Computed values

3R-AlCuO₂, +1% biaxial strain in the (0001) plane / GGA-PBEsol / theoretical smallest direct gap 2.523 eV
ordered Sc₀.₅In₀.₅N in P3m1 / PBE0 / theoretical smallest direct gap 3.203 eV
ordered Ge₀.₁₂₅Si₀.₈₇₅ in P3m1 / HSE / theoretical smallest direct gap 1.539 eV
BaCu2S2 in I4/mmm, +3% biaxial strain in the (001) plane / GGA-PBEsol (remark: doubtful: the gap is so narrow that the bands may be crossed or inverted) / theoretical smallest direct gap 0.143 eV [experimental value: unstrained BaCu2S2 (α, Pnma): band gap = 2.3 eV]
GaN, -1% uniaxial strain along [0001] / AM05 / theoretical smallest direct gap 1.973 eV [experimental value: unstrained GaN (wurtzite, P63mc): band gap = 3.51 eV (2 K)]
GaAlO3 in Pmn21, +0.5% biaxial strain in the (001) plane / HSE06@PBE / theoretical smallest direct gap 4.323 eV [experimental value: GaAlO3 (alloy, R-3c): band gap = 6.45 eV (film, XPS energy-loss onset)]
TiNiSi in F-43m / DFT-LDA / theoretical smallest direct gap 1.242 eV
BN in P6̄m2 / DFT-LDA / theoretical smallest direct gap 4.305 eV [experimental value: BN (hexagonal (layered), P63/mmc): smallest direct gap = 6.42 eV (film, 300 K, photocurrent excitation spectroscopy)]
B3 BeSe, -2.25% biaxial strain in the (001) plane / GW (G0W0@PBE) / theoretical smallest direct gap 5.868 eV [experimental value: unstrained BeSe (zincblende, F-43m): smallest direct gap = 5.5 eV (direct gap at zone centre)]
Bi₃InS₃Se₃ in R3m, +1% biaxial strain in the (001) plane / PBE0 / theoretical smallest direct gap 1.491 eV
NaN3 in R-3m, +3% uniaxial strain along [0001] / DFT-LDA / theoretical smallest direct gap 4.141 eV
SiO2 in I41/amd / r²SCAN / theoretical smallest direct gap 7.455 eV [experimental value: SiO2 (P42/mnm): optical gap = 8.75 eV (single crystal, 290 K, optical absorption threshold)]
BaHf₂O₆Pb in Cm / GW (G0W0@PBE) (remark: doubtful: the step to a band edge, which was taken from another method's bands, may not hold here) / theoretical smallest direct gap 4.843 eV
1T-SSeSn, +2% biaxial strain in the (0001) plane / HSE / theoretical smallest direct gap 1.528 eV
lonsdaleite Si / r²SCAN / theoretical smallest direct gap 1.379 eV [experimental value: Si (phase not stated): smallest direct gap = 3.4 eV (4 K)]
Hg2SeTe in P3m1, (11-20) surface, 11.2 Å film / PBE+D3(BJ) / theoretical smallest direct gap 0.671 eV
MgCd2Se3 in P63mc / HSE06@PBE / theoretical smallest direct gap 1.790 eV
InAlP2 in P-4m2, +0.8% uniaxial strain along [110] / HSE / theoretical smallest direct gap 2.511 eV [experimental value: Al0.5In0.5P (alloy, F-43m): smallest direct gap = 2.61 eV (film, 6e+17 carriers per cm³, p-type cladding layer in laser structure, photoreflectance)]
half-Heusler CoSbTi in F4̄3m / r²SCAN / theoretical smallest direct gap 1.913 eV
zinc-blende InP in F-43m, +1.5% biaxial strain in the (001) plane / HSE06@PBE / theoretical smallest direct gap 1.146 eV [experimental value: unstrained InP (F-43m): band gap = 1.34 eV (298 K)]
Ag₄CdO₄Sr in C2 / GGA-PBE / theoretical smallest direct gap 0.644 eV
ordered Hf₀.₂₅Zr₀.₇₅O₂ in Amm2, +1.5% biaxial strain in the (001) plane, other dimensions held / HSE06@PBE / theoretical smallest direct gap 6.038 eV
ordered AlP₀.₅As₀.₅ (112̄0) in R3m, 4.0 Å film / revPBE+D3(BJ) / theoretical smallest direct gap 2.260 eV
FLi, +1% biaxial strain in the (111) plane / GGA-PBEsol / theoretical smallest direct gap 8.894 eV [experimental value: unstrained FLi (Fm-3m): optical gap = 12.61 eV (at an unstated temperature)]